DFT results

Co2MnGe(110) on scandium(III) selenide (001) by r²SCAN+rVV10 with HSE06 band edges (remark: this method failed a lab check: a barrier's change between two metals on one substrate) → Schottky barrier height for electrons 0.172 eV, Schottky barrier height for holes 1.08 eV
tetragonal AgAlGeS4 [I-4] by r²SCAN → electron density-of-states effective mass 3.9 m_0, effective density of states in the conduction band at 300 K 1.9e+20 cm^-3, energy separation to the next conduction band 0.68 eV, effective mass of holes 1.8 m_0, m_h* (DOS) 4.3 m_0, effective density of states for holes at T = 300 K 2.3e+20 cm^-3
smithite (AgAsS2) by r²SCAN → average volume per atom 21.5 Å3/atom; vs expt.: volume = 20.81 Å³/atom (diffraction)
monoclinic NH4NaNi3(P2O7)2·2H2O [C2/c] by r²SCAN+U → electron density-of-states effective mass 31 m_0, effective density of states in the conduction band at 300 K 4.3e+21 cm^-3, energy offset of the next same-spin conduction band 0.00 eV, effective mass of holes 27 m_0, m_h* (DOS) 14 m_0, effective density of states for holes at T = 300 K 1.3e+21 cm^-3
hexagonal Ti2Co3Ge [P63/mmc] by r²SCAN → elastic tensor component C11 286 GPa, elastic tensor component C12 196 GPa, elastic tensor component C13 119 GPa, elastic tensor component C33 288 GPa, elastic tensor component C44 29.1 GPa
rhombohedral Sc2MgO [R3m] by r²SCAN → density 3.11 g/cm³
orthorhombic Ca2Ag5Zn4 [Immm] by r²SCAN → CIELAB lightness L* 90, a* value -2, b* value 6, CIE 1976 a,b chroma 6
monoclinic Na2BaCuV2O8 [C2/c], temp. 300 K by r²SCAN → phonon frequency below which 50% of the heat is carried 48 cm⁻¹, phonon frequency below which 90% of the heat is carried 180 cm⁻¹
orthorhombic nickelous fluoride [Pbcn] by hybrid HSE06, at 300 K with vibrations → HSE06 volume at 300 K including vibrational effects 11.23 Å3/atom; vs expt.: NiF2 (P42/mnm): volume = 11.11 Å³/atom (diffraction)
MgSnPAs [Cc] by mBJ → harmonic mean of the directional hole effective masses 0.330 m_0
orthorhombic BaSrZr2O6 [Cmmm] by HSE → ε_inf 4.13, refractive index 2.03, n_max − n_min 0.009, reflectivity below the band gap 0.116, electronic polarizability volume 17.6 Å³ per formula unit
monoclinic Hf3VS8 [C2/m] by r²SCAN+rVV10 → density of states at the Fermi level with spin-orbit coupling 0.07 per eV per atom, cohesive energy with SOC 5.58 eV per atom
tetragonal Ti3Si [I4/mmm] by r²SCAN → volume-normalised absorption cross-section of a small spherical particle in water over 400–700 nm 14 μm²/μm³, volume-normalised absorption cross-section of a small spherical particle in water over 700–1350 nm 5.2 μm²/μm³
rhombohedral Ni3CuSi6 [R-3m] by r²SCAN → nickel 3d density of states at the Fermi energy per eV per nickel atom 0.12, copper 3d density of states at the Fermi energy per eV per copper atom 0.092, silicon 3p density of states at the Fermi energy per eV per silicon atom 0.14
triclinic Ca2Sb2O6(O2) [P-1] by r²SCAN → elastic tensor component C45 -18.9 GPa, elastic tensor component C46 -6.2 GPa, elastic tensor component C56 -1.3 GPa
Pd8Pt2Ge [C2/m] by r²SCAN → formation energy -0.15 eV per atom